r²SCAN+rVV10 run on ordered Hg1.5Cd1.5SbBr3 (P-3m1) finished: per-atom electron population of the occupied Sb(5p) states = 4.0, centre of gravity of the occupied Sb 5p states with respect to the top of the valence band = -1.41 eV, per-atom electron population of the occupied Br(4p) states = 5.7, centre of gravity of the occupied Br 4p states with respect to the top of the valence band = -2.20 eV
r2SCAN run on InNi2La (Pmma) finished: average La Bader charge = 1.32 e, average Ni Bader charge = -0.47 e, average In Bader charge = -0.38 e
HSE06 run on In3Ni (P4_2/mnm), (100) surface plane, 6.8 Å thick film (remark: doubtful: it includes the strain energy of another functional's geometry) finished: γ_surf = 0.8 J/m²
r²SCAN+U run on MnIn(BO3)2 (P-1) finished: C24 = 4.2 GPa, C25 = 6.1 GPa, C26 = 4.8 GPa, C34 = -15.8 GPa, C35 = 1.1 GPa, C36 = 2.8 GPa
r2SCAN run on Na2LiAu3 (P63/mmc) finished: ΔE_f = -0.4 eV atom⁻¹
r2SCAN run on ordered SrSn0.5Si0.5 (Amm2) finished: plasma frequency ω_p = 2.37 eV, root mean square (RMS) electron velocity on the Fermi surface = 4.66 ×10⁵ m/s, ρλ = 43.0 ×10⁻¹⁶ Ω m², plasma frequency along the direction where it is lowest = 1.57 eV, largest intraband plasma frequency = 2.93 eV, best-axis ρλ = 29.4 ×10⁻¹⁶ Ω m²
r2SCAN run on Na3OsO4(OH)2 (P21/m) finished: ΔE_f = -1.5 eV atom⁻¹
r2SCAN run on Ac2(CN2)Se2 (C2/m) finished: energy above the ground-state hull = 0.0 meV atom⁻¹, atomization energy per atom = 5.82 eV atom⁻¹, ρ = 6.53 g/cm³, heat of formation with spin-orbit effects included = -1.629 eV atom⁻¹
r2SCAN run on GaAuO2 (R-3m), absolute temperature 300 K finished: median heat-carrier MFP = 62 nm, median group velocity v_g of the heat carriers = 2.7 km s⁻¹, median phonon scattering time for heat-carrying modes = 24 ps
r²SCAN+rVV10 run on TiHSeBr (R3m) finished: ΔE_f = -1.0 eV atom⁻¹
r2SCAN run on Al4As2O9 (Pbam) (remark: without LO-TO splitting) finished: highest phonon wavenumber at q = 0 (without LO–TO splitting) = 1002 cm^-1
r2SCAN run on Y4NiSb (P21/m), 121Sb Mössbauer spectrum finished: Sb isomer shift relative to InSb = 1.34 mm/s
r2SCAN run on Zr2ZnN (Cmcm) finished: ρ = 6.97 g/cm³, energy above the convex hull of competing phases = 26 meV atom⁻¹, atomization energy per atom = 5.55 eV atom⁻¹, DOS at the Fermi level = 0.48 per eV per atom
r2SCAN run on Sr2AgIn6 (P-3m1) finished: electric field gradient V_zz at In = 6.77 ×10²¹ V/m², EFG asymmetry parameter η at the In site = 0.90, magnitude of C_Q(In) = 126 MHz, highest zero-field quadrupole resonance frequency of the In nuclei = 19.6 MHz
r²SCAN+rVV10 run on Ni(111) on ZrO2-ended BaZrO3(001) (cubic perovskite structure) finished: equilibrium interface separation d_eq = 2.19 angstrom
r2SCAN run on YZnSi (I41md) finished: electric field gradient V_zz at Si = -0.57 ×10²¹ V/m², EFG asymmetry parameter η at the Si site = 0.26
r2SCAN run on W2V4Nb3 (P-3m1) finished: average Bader volume per Nb atom = 16.2 Å3, average Bader volume per V atom = 11.7 Å3, average Bader volume per W atom = 21.4 Å3
r2SCAN run on PdIrYLa (F-43m) finished: La 5d contribution to N(E_F) in states per eV per La atom = 0.58, La 4f contribution to N(E_F) in states per eV per La atom = 0.065, Y 4d contribution to N(E_F) in states per eV per Y atom = 0.43, Ir 5d contribution to N(E_F) in states per eV per Ir atom = 0.44, Pd 4d contribution to N(E_F) in states per eV per Pd atom = 0.16
B3LYP run on rock-salt sodium fluoride (Fm-3m) finished: isotropic modulus of rigidity = 32.7 GPa, polycrystalline elastic modulus E = 80.5 GPa, Poisson's ratio of a randomly oriented polycrystal = 0.230, C11 = 101 GPa, C12 = 23.9 GPa, C13 = 23.9 GPa; vs experiment: shear modulus 30.7 GPa, Young's modulus 77 GPa (polycrystal, 298 K), Poisson's ratio 0.236 (NaCl structure, polycrystal, 298 K, Voigt-Reuss-Hill average of single-crystal constants, from single-crystal elastic constants), C11 97 GPa (295 K), C12 24.4 GPa (single crystal, 298 K)
r²SCAN + SOC run on Zn2Pd8Co (C2/m) finished: orbital magnetic moment of cobalt with spins along the b axis = 0.073 Bohr magnetons
r2SCAN run on Hf3SbN (Cmcm) finished: average volume per atom = 17 Å³ per atom
Boltzmann equation in r²SCAN+U run on Sr2CuSe3O9 (P-1) (remark: without scattering by spins) finished: r2SCAN+U anisotropy ratio (max/min) of the lattice thermal conductivity at 300 K = 1.38, lowest directional κ_L at 300 K (r²SCAN+U) = 1.15 W/m·K, average lattice thermal conductivity at 300 K from the Boltzmann transport equation with r2SCAN+U = 1.39 W/m·K
isotropic Eliashberg theory in r²SCAN run on RhGe (Pnma) finished: superconducting transition temperature from isotropic Eliashberg theory = 2.1 K; vs experiment: superconducting temperature 0.96 K
HSE06 run on chromium diselenide (P6_3/mmc) finished: computed electronic band gap of a single layer = 0.56 eV